First-principles data

compound, symmetry, system, functional, remark, result, observed
CaS (100) [Fm-3m]/CoAl2O4 (100) [Fd-3m] heterointerface, -, -, r2SCAN+rVV10 with HSE06 band edges, -, valence band step from CoAl2O4 to CaS 0.454 eV; conduction band step from CoAl2O4 to CaS -1.24 eV, -
SrCaI4, P2/m, -2% biaxial strain in the (100) plane, HSE06+D3, -, first-shell I bond distance (max.) 3.258 Å; strain perpendicular to the (100) plane 1.637 %, -
Ba4Nb3O10, No. 139, -, r2SCAN, -, average phonon frequency of the Ba atoms 105 cm^-1; average phonon frequency of the Nb atoms 241 cm^-1; average phonon frequency of the O atoms 379 cm^-1, -
Ba2GeTe5, Cm, "neutral Te vacancy (site 3 of 4), 32-atom cell, from the pure elements", HSE06, doubtful: it includes the strain energy of another functional's geometry, formation energy 0.10 eV, -
P2-NaCoO2, P63/mmc, -, r2SCAN+U, -, enthalpy of formation -1.52 eV per atom, -
BiMgO2F, No. 99, valence-band holes, HSE06+SOC, -, maximum PF/τ at 300 K 27 ×10¹⁰ W/(m K² s); maximum PF/τ at 600 K 64 ×10¹⁰ W/(m K² s); maximum PF/τ at 900 K 92 ×10¹⁰ W/(m K² s), -
Ca2Au2In, Immm, -, r2SCAN, -, EFG Vzz (Ca) 1.06 ×10²¹ V/m²; EFG asymmetry parameter η at the Ca site 0.18; magnitude of CQ(Ca) 1.04 MHz; highest Ca NQR frequency 0.223 MHz; EFG Vzz (In) -3.40 ×10²¹ V/m²; EFG asymmetry parameter η at the In site 0.80, -
KTiO3, No. 12, same cell size and shape as KHfO3, MACE-MPA-0 (machine-learned potential), -, minimum optical phonon frequency ω_min at the Γ point (imaginary modes negative) -163.7 cm^-1, -
strontium molybdate(IV), No. 72, -, r2SCAN+U shifted to the HSE06 gap, -, photon energy at which the direct absorption coefficient reaches 10 μm⁻¹ 1.69 eV; ideal PCE at 0.5 μm absorber thickness (direct transitions only) 21.1 %, -
KYb2F7, No. 65, -, r2SCAN, -, me* along c 15 m0, -
HfTi2, No. 191, -, HSE06, -, minimum optical phonon frequency ω_min at the Γ point (imaginary modes negative) 131.0 cm^-1, -
Ba5Pu3O12, P-62m, -, r2SCAN, -, total magnetic moment per atom 0.50 μ_B/atom, -
mercury telluride, No. 194, -, HSE06, -, D(E) averaged from about 0.2 eV below to about 0.2 eV above EF 0.458 states/eV per atom, -
Y3Au2In4, No. 12, -, r2SCAN, -, average Bader volume per Y atom 17.1 Å³; average Bader volume per Au atom 30.3 Å³; average Bader volume per In atom 26.1 Å³, -
Sc2TiPt9, No. 123, -, r2SCAN, -, elastic tensor component C11 336 GPa; elastic tensor component C12 178 GPa; elastic tensor component C13 179 GPa; elastic tensor component C33 335 GPa; elastic tensor component C44 125 GPa; elastic tensor component C66 126 GPa, -
MgZn2O3, No. 156, "Ga-on-Zn substitution (site 4 of 4), on 1 of 16 sublattice sites", vdW-DF3-opt2, -, calculated width of the largest electronic gap close to EF 0.822 eV; calculated energy separation between the highest filled and lowest empty states 0.000 eV, "MgZn2O3 (alloy, P63mc): band gap 3.99 eV (film, optical transmission)"
CH6N6O5, P-1, -, r2SCAN+rVV10, -, elastic tensor component C45 -1.1 GPa; elastic tensor component C46 -0.2 GPa; elastic tensor component C56 -1.3 GPa, -
MgB2C2, Cmce, "neutral Mg vacancy, site 8f at 0 0.22 0.49, Mg-rich", r2SCAN, -, formation energy before geometry optimization 3.40 eV; change in total magnetic moment 0.0 μB, -
Rb3MoO3F3, No. 146, -, HISS, -, minimum optical phonon frequency ω_min at the Γ point (imaginary modes negative) 62.31 cm^-1, -
KTlO2, No. 166, "H interstitial, in the growth limit that most favours this defect", r2SCAN with HSE06 band edges, -, formation energy at the VBM for charge state +1 -0.88 eV; formation energy at the VBM for charge state 0 1.17 eV, -
YbAl2Cl8, No. 142, -, r2SCAN+rVV10, -, hull distance 28 meV per atom; E_coh 3.91 eV per atom; density 2.76 g/cm3; heat of formation with spin-orbit effects included -2.060 eV per atom, -
C24H16N2, No. 8, -, HSE06, -, calculated electronic band gap 3.71 eV, -
Ba2MnSe3, Pnma, -, r2SCAN+rVV10, -, elastic tensor component C44 23.7 GPa; elastic tensor component C55 24.4 GPa; elastic tensor component C66 30.4 GPa, -
Hf3N4, C2/m, interstitial N, r2SCAN with HSE06 band edges, further charges may be stable, "no-phonon line energy for electron trapping by the defect in charge state +1 0.96 eV; relaxation energy E_rel (electron capture, initial charge +1) 0.70 eV", -